crystal & space group & case & method & remark & result & experiment \\
\hline
SiS$_{2}$ & P2$_{1}$/c, No. 14 & freestanding sheet, 1 layer thick & PBE+D3(BJ) & - & cleavage energy E$_{cl}$ 0.25 J/m² & - \\
MoF$_{3}$ & R32, No. 155 & - & r2SCAN+U & - & ρ$_{calc}$ 4.33 g/cc; energy relative to competing phases 107 meV/atom & MoF3 (hexagonal, R-3c): density = 4.64 g/cm³ (298 K) \\
ZnGa2O4 & R3m & neutral O vacancy & DFT-r2SCAN & - & change in total supercell magnetisation on introducing a vacancy 0.00 μ_B & - \\
W$_{5}$SiB$_{2}$ & I4/mcm, No. 140 & - & r2SCAN, from the Fermi surface & - & direction-averaged plasma frequency 5.02 eV & - \\
fcc Pt & - & - & PW91 & - & calculated electronic band gap 0.00 eV & band gap = 0 eV (a metal, no gap) \\
PbHCl & P4/nmm, No. 129 & keeping the PbFCl lattice & DFT-PBE & - & hole effective mass m$_{h}$* harmonically averaged over directions 0.464 m₀ & - \\
Ti2OF5 & Imm2 & - & r2SCAN+U & - & V/N 14.2 Å³ per atom & - \\
Cs$_{2}$ZnSiO$_{4}$ & I-4, No. 82 & - & DFT (LDA) & - & magnetic moment 0.00 Bohr magnetons per atom & - \\
NaZnPO$_{4}$ & P2$_{1}$/c, No. 14 & - & DFT-r2SCAN & - & ρ$_{calc}$ 3.19 g/cc; energy relative to competing phases -37 meV/atom; E$_{coh}$ 4.75 eV/atom & - \\
Lu$_{3}$Sc$_{2}$N$_{5}$ & R-3m, No. 166 & oxygen on the nitrogen site (site 1 of 3), dopant: O, 20% & DFT-PBE & - & calculated energy of the lowest unoccupied state relative to the highest occupied state 0.000 eV & - \\
Sc$_{2}$Re$_{2}$C$_{3}$ & C2/m, No. 12 & - & r2SCAN+rVV10 & - & formation energy -0.39 eV/atom & - \\
zincblende AlAs & F-43m, No. 216 & under uniaxial strain of +0.75% in the [111] direction & DFT-PBE & - & strain energy 0.506 meV/atom; tension-positive uniaxial stress 0.921 GPa & - \\
ordered LaRh$_{2}$As$_{1.5}$P$_{0.5}$ & P-4m2, No. 115 & - & DFT-r2SCAN & - & ρ$_{calc}$ 8.61 g/cc; energy relative to competing phases 43 meV/atom; E$_{coh}$ 5.27 eV/atom; N(E$_{F}$) 0.55 per eV per atom & - \\
ScGaAl2N4 & R3m & - & DFT-PBEsol & - & min. optical phonon freq. at Γ (imag. as negative) 130.9 cm⁻¹; relative permittivity ε$_{r}$ (electronic contribution, averaged over directions) 7.285; mean κ$_{lat}$ (T = 300 K) 10.87 W m⁻¹ K⁻¹; basal-plane (⊥ c) lattice thermal conductivity at T = 300 K 13.00 W m⁻¹ K⁻¹; mean κ$_{lat}$ of the monoisotopic crystal at T = 300 K 10.92 W m⁻¹ K⁻¹; mean long-wavelength refractive index 2.699 & - \\
Lu4HfTl3 & I4/mcm & - & DFT-r2SCAN & - & ρ$_{calc}$ 12.26 g/cc; energy relative to competing phases 15 meV/atom; E$_{coh}$ 4.04 eV/atom; N(E$_{F}$) 0.56 per eV per atom & - \\
LaRh$_{3}$B$_{2}$ & P6/mmm, No. 191 & - & DFT-PBE & - & magnetic moment 0.00 Bohr magnetons per atom & - \\
PbO & - & sheet, +2% uniaxial strain along a shortest lattice vector, other dimensions held & rev-vdW-DF2 & - & calculated electronic band gap 2.62 eV & - \\
LaCu$_{2}$O$_{4}$ & C2/c, No. 15 & double counting: following, kelvin: 600 & PBEsol+DMFT at 600 K & - & magnetic-ion contribution to the states at the poorer edge of the DMFT gap (0 if there is no gap or a wide band sets it) 0.0 % & - \\
ZnIn$_{2}$S$_{4}$ & - & neutral vacant sulfur site (next to 3 In and 1 Zn) in a sheet, 28 atoms/cell & DFT-PBE & doubtful & ionization energy 6.20 eV & - \\
Sr$_{2}$TaSbO$_{6}$ & C2/m, No. 12 & - & DFT-r2SCAN & - & V/N 14.3 Å³ per atom & - \\
cuprite Cu$_{2}$O & - & P = 10 GPa & DFT-PBEsol & doubtful & relative permittivity ε$_{r}$ (electronic contribution, averaged over directions) 11.13; mean long-wavelength refractive index 3.336 & Cu2O (Pn-3m) at ambient pressure: electronic permittivity = 6.46; Cu2O (cuprite, Pn-3m) at ambient pressure: refractive index = 2.849 (298 K, red light) \\
ZrSSe & P-3m1 & sheet, 4 layers & PET-OMat-S+D3(BJ) (machine-learned potential) & - & cleavage energy E$_{cl}$ 0.44 J/m² & - \\
BiThN$_{2}$I & Cmcm, No. 63 & - & r2SCAN+rVV10 & - & ρ$_{calc}$ 8.76 g/cc; energy relative to competing phases 229 meV/atom; E$_{coh}$ 5.00 eV/atom & - \\
PdS$_{2}$O$_{7}$ & P2$_{1}$, No. 4 & - & r2SCAN+rVV10 & - & max. atomic moment 1.39 μ_B; magnetisation μ$_{0M}$ 0.00 T; magnetic energy difference ΔE = E$_{other}$ − E$_{FM}$ (lowest-energy other order) -13 meV per magnetic atom & - \\